Calculated properties

Formula	Space group	Case	measured	Functional	Remark	Result
Rb2CuCl4	Cmce, no. 64	at 300 K	-	r2SCAN+rVV10	-	cutoff frequency for 50% of the phonon heat transport in 100 nm grains 31 cm⁻¹; cutoff frequency for 90% of the phonon heat transport in 100 nm grains 95 cm⁻¹
SrAuGa3	Cmcm, no. 63	-	-	r2SCAN	-	elastic stiffness constant C11 94.4 GPa; elastic stiffness constant C12 63.9 GPa; elastic stiffness constant C13 50.7 GPa; elastic stiffness constant C22 104 GPa; elastic stiffness constant C23 47.3 GPa; elastic stiffness constant C33 96.8 GPa
C4H14Cl2N2O	C2/c	-	-	r2SCAN+rVV10	-	EFG V_zz (O) -14.7 ×10²¹ V/m²; electric field gradient asymmetry η at the oxygen nucleus 0.79; size of the O NMR quadrupolar coupling C_Q 9.08 MHz; highest O NQR frequency 2.48 MHz; EFG V_zz (N) -2.42 ×10²¹ V/m²; electric field gradient asymmetry η at the nitrogen nucleus 0.88
C20H6F10N2	P-1, no. 2	-	-	r2SCAN+rVV10	-	minimum C–H interatomic distance 1.08 Å; minimum C–N interatomic distance 1.28 Å; minimum C–F interatomic distance 1.33 Å; NN C–C separation 1.38 Å
Ba2CuMgV2F14	C2/c, no. 15	-	-	r2SCAN+U	-	EFG V_zz (V) -8.96 ×10²¹ V/m²; electric field gradient asymmetry η at the vanadium nucleus 0.36; size of the V NMR quadrupolar coupling C_Q 11.3 MHz; highest V NQR frequency 2.38 MHz
SrBiO3	P21/c, no. 14	-	-	HSE06+SOC	-	intrinsic S at 600 K -296 μV K⁻¹; intrinsic S at 900 K -204 μV K⁻¹
Na2ZrGe2O7	P-1, no. 2	(1-10)-oriented surface, outermost layer O, subsurface O, from the bulk band edges	-	r2SCAN	-	valence band maximum below the vacuum level 6.44 eV
Y8GeP3S4	R-3m, no. 166	(10-11)-oriented surface, outermost layer a half layer of Y, subsurface P2S2 and, on the other side, outermost layer a half layer of Y, subsurface GePS2	-	r2SCAN	-	mean E_surf 1.59 J/m²; half the trace of the mean surface stress tensor (tensile positive) -0.2 N/m
In3S4	Fd-3m, no. 227	-	-	G0W0@r2SCAN	-	single-shot GW inelastic MFP of excited electrons at 5 eV 0.62 nm; inelastic lifetime τ of 2 eV holes in the G0W0 approximation 4.0 fs
RaLaZnRuO6	Cm, no. 8	-	-	r2SCAN	-	minimum Ru–O interatomic distance 1.93 Å; minimum Zn–O interatomic distance 2.10 Å; minimum La–O interatomic distance 2.47 Å; minimum Ra–O interatomic distance 2.66 Å
C16H38Br2N2O2	P-1	-	-	r2SCAN+rVV10	-	minimum H–O interatomic distance 0.98 Å; minimum C–H interatomic distance 1.09 Å; minimum C–N interatomic distance 1.49 Å; minimum H–Br interatomic distance 2.31 Å
In4PAs2Sb	P-4m2	-	-	r2SCAN	-	average volume per atom 29.3 Å^3/atom
KSr2Nb3O9	P-3m1	-	-	r2SCAN	-	maximum ρλ over the transport axes 21.4 ×10⁻¹⁶ Ω m²
Al2Se3S2	Cm, no. 8	+2% uniaxial strain along [010]	-	PET-OMAD-S+D3(BJ) (machine-learned potential)	-	total energy per atom referenced to zero strain 2.925 meV per atom; applied uniaxial stress (σ > 0 for tension) 2.231 GPa
film of PdSn on InAlAs2(110)	-	-	-	r2SCAN	-	interfacial energy γ 0.67 J/m²
Ru2GeSi	P21	temperature: 600, bands: hse06, carriers: holes, doping: 19	-	AMSET without the carriers' screening of phonons (r2SCAN's bands fitted to HSE06's, with spin-orbit coupling)	-	S (AMSET, p = 10¹⁹ cm⁻³, T = 600 K) 391 μV K⁻¹; maximum p-type power factor at 600 K from AMSET 116.0 μW/(cm K²); peak thermoelectric power factor (PF) for holes along the most favorable axis calculated with AMSET at 600 K 122.6 μW/(cm K²); best-to-worst-axis S²σ ratio at 600 K from AMSET, at the hole concentration that maximises the best-axis S²σ 1.1; peak p-type ZT at 600 K with an assumed lattice thermal conductivity 2.11
La5InS4	I4/m	-	-	r2SCAN+rVV10	-	PDOS(E_F) of lanthanum 5d orbitals per eV per atom of La 0.52; PDOS(E_F) of lanthanum 4f orbitals per eV per atom of La 0.11; PDOS(E_F) of indium 5s orbitals per eV per atom of In 0.004; PDOS(E_F) of indium 5p orbitals per eV per atom of In 0.42; PDOS(E_F) of sulfur 3p orbitals per eV per atom of S 0.051
Ba2CoMoO6	Fm-3m	-	-	r2SCAN+U	-	average on-site harmonic force constant for barium 112 N/m; average on-site harmonic force constant for cobalt 139 N/m; average on-site harmonic force constant for molybdenum 534 N/m; average on-site harmonic force constant for oxygen 173 N/m
WN(10-12)/Au(100) stack, fit 4	-	-	-	r2SCAN+rVV10	-	work of separation (WoS) 3.67 J/m²; d_min (film–substrate) 2.79 Å; work function of WN minus that of Au -0.763 eV
Zr2MoGe6	C222, no. 21	-	-	r2SCAN	-	elastic stiffness constant C11 259 GPa; elastic stiffness constant C12 65.5 GPa; elastic stiffness constant C13 54.9 GPa; elastic stiffness constant C22 246 GPa; elastic stiffness constant C23 64.9 GPa; elastic stiffness constant C33 349 GPa
RbMg4Bi2As	P4/mmm, no. 123	-	-	r2SCAN+rVV10	-	average electron effective mass 0.23 m_e
Zr6NiIr5	Immm, no. 71	-	-	r2SCAN	-	average Bader volume of Zr 12.9 Å^3; average Bader volume of Ni 17.1 Å^3; average Bader volume of Ir 23.3 Å^3
NiAs-type PtSn	-	-	volume 19.91 Å³/atom (diffraction)	r2SCAN+SOC	-	average volume per atom 20.2 Å^3/atom
La3ScAl8	R3m, no. 160	-	-	r2SCAN	-	colour parameter L* 83; a* -2; CIE b* 2; CIELAB chroma C* 2
MgCd3O4	Pmmm, no. 47	-	-	r2SCAN	-	ΔH_f -1.64 eV per atom
CuFeIn2O5	P-6m2, no. 187	-	-	r2SCAN+U	-	stabilization energy of the most stable spin configuration found, collinear or not, relative to the trial's own configuration 13.2 meV per magnetic atom; energy lowering due to spin noncollinearity with the structure frozen 17.4 meV per magnetic atom; ∠(S_i, S_j) for the closest spins that are neither parallel nor antiparallel 120 °; noncollinear stabilization energy relative to the most stable collinear configuration 13.2 meV per magnetic atom; energy lowering from the most stable planar or collinear to a non-coplanar spin structure 0.0 meV per magnetic atom; stabilization energy of the lowest collinear or noncollinear state relative to the ferromagnet 207 meV per magnetic atom
Sr2Pb4O4BrCl3	P1, no. 1	-2% biaxial strain in the (001) plane	-	rev-vdW-DF2	-	average electron effective mass 0.55 m_e
Sn2GeF6	P-1, no. 2	-	-	r2SCAN+SOC	-	hole-band spin splitting 0.00 meV; spin-splitting parameter α of the valence band 0.00 eV Å; magnitude of the conduction-band spin splitting 0.00 meV; CB spin-splitting coefficient α 0.00 eV Å
Rb2TlNbS4	I-4, no. 82	-	-	r2SCAN+rVV10	-	E_above_hull 88 meV per atom; cohesive energy (E_coh) 4.04 eV per atom; volumetric mass density 3.72 g/cc; formation energy per atom including spin-orbit coupling -1.133 eV per atom
Mg14CoMnO16	P4/mmm	at 300 K	-	r2SCAN+U	-	median mean free path of heat carriers 160 nm; median group velocity of heat-carrying phonons 5.8 km s⁻¹; median lifetime of the phonons responsible for heat conduction 27 ps
amorphous Hf0.53W0.28Ge0.12Ti0.07O2.28	-	-	-	r2SCAN+rVV10	a learned potential made the glass; the cells have voids	clamped-ion relative permittivity 3.84; static relative permittivity 15.5
BaBiBS4	C2/m, no. 12	(20-1)-oriented surface, outermost layer Ba, subsurface S	-	r2SCAN	-	scalar surface stress ½ Tr f (positive if tensile) -0.1 N/m